First-principles data

With DFT-r2SCAN, we obtain for orthorhombic Ag₂LiCl₄ (#74) a ΔEf of -0.99 eV per atom. Calculations on tetragonal Rh₂SrBaSi₂ (#99) with r2SCAN+rVV10 yield a ΔEf of -0.83 eV per atom. Calculations on monoclinic PtRh₂NiFe (#11) with DFT-r2SCAN yield a ΔEf of -0.12 eV per atom. With DFT-r2SCAN, we obtain for a chemically disordered alloy of IrAl₀.₅Y₀.₅ (#221) a ΔEf of -0.78 eV per atom. With r2SCAN+rVV10, we obtain for monoclinic InGeF₅ (#12) a ΔEf of -2.42 eV per atom. Calculations on cubic Sn₁₂Pd₄Ca (#204) with DFT-r2SCAN yield a ΔEf of -0.29 eV per atom. Calculations on CGe6Si (P3m1) with mBEEF (remark: doubtful: it includes the strain energy of another functional's geometry) yield a ΔEf of 0.31 eV per atom. With GAM, we obtain for orthorhombic Al₂CuRu (#65) a ΔEf of -0.50 eV per atom. Calculations on monoclinic IrRh₆Fe₂ (#12) with DFT-r2SCAN yield a ΔEf of -0.05 eV per atom. With DFT-r2SCAN, we obtain for PbBiO2Br (Cmcm) a ΔEf of -1.34 eV per atom. Calculations on tetragonal AlAgSiTe₄ (#82) with DFT-r2SCAN yield a ΔEf of -0.29 eV per atom. Calculations on triclinic C₁₆H₁₁ITe (#1) with r2SCAN+D4 yield a ΔEf of 0.03 eV per atom. Calculations on triclinic MoVS₄F (#2) with r2SCAN+rVV10 yield a ΔEf of -1.26 eV per atom. With r2SCAN+rVV10, we obtain for monoclinic C₁₆H₁₂FeN₆S₄ (#14) a ΔEf of 0.03 eV per atom. With MACE-MPA-0 (machine-learned potential), we obtain for orthorhombic GaFe₄V₃ (#47) a ΔEf of -0.18 eV per atom. Calculations on Sc4S4TeSe (C2/m) with r2SCAN+D3(BJ) yield a ΔEf of -1.99 eV per atom. With DFT-r2SCAN, we obtain for tetragonal Ga₄IrRh₃Y₂ (#115) a ΔEf of -0.86 eV per atom. With r2SCAN+rVV10, we obtain for monoclinic C₈H₁₆N₄O₅ (#4) a ΔEf of -0.49 eV per atom. Calculations on triclinic Fr₂Zn₅(HPO₄)₆·4H₂O (#2) with DFT-r2SCAN yield a ΔEf of -1.80 eV per atom. Calculations on trigonal VSc₃C₂P₂ (#164) with DFT-r2SCAN yield a ΔEf of -0.94 eV per atom. Calculations on SrNiRuGe2 (I-4m2) with SCAN (remark: doubtful: it includes the strain energy of another functional's geometry) yield a ΔEf of -0.57 eV per atom. Calculations on tetragonal Sn₂CaBaO₆ (#123) with SCAN+rVV10 yield a ΔEf of -2.48 eV per atom. With r2SCAN+rVV10, we obtain for monoclinic AlYSc₂N₄ (#8) (remark: doubtful: it includes the strain energy of another functional's geometry) a ΔEf of -1.89 eV per atom. With DFT-r2SCAN, we obtain for monoclinic CdAg₂SiTe₃S (#8) a ΔEf of -0.29 eV per atom. Calculations on monoclinic RhCuBa₂O₆ (#12) with DFT-r2SCAN yield a ΔEf of -1.72 eV per atom. Calculations on tetragonal Y₂Mg (#123) with PET-MAD-S 1.6 (machine-learned potential) yield a ΔEf of -0.06 eV per atom. With r2SCAN+rVV10, we obtain for tetragonal FeMnSe₂I (#122) a ΔEf of -0.54 eV per atom. Calculations on Sr2InSn5 (Immm) with DFT-r2SCAN yield a ΔEf of -0.34 eV per atom. Calculations on HfPd (P4/nmm) with MS-B86bl yield a ΔEf of -0.65 eV per atom. Measurements on HfPd (Cmcm) find a formation enthalpy of -134.8 kJ/mol (high-temperature mixing calorimetry at 1400 K). With DFT-HSE06, we obtain for monoclinic SnZrHf₂Se₈ (#12) (remark: doubtful: it includes the strain energy of another functional's geometry) a ΔEf of -1.20 eV per atom. Calculations on trigonal SnSbTe (#164) with r2SCAN+rVV10 yield a ΔEf of -0.15 eV per atom. With DFT-PBEsol, we obtain for monoclinic CdMgSn₂Pb₂S₆ (#5) a ΔEf of -0.64 eV per atom.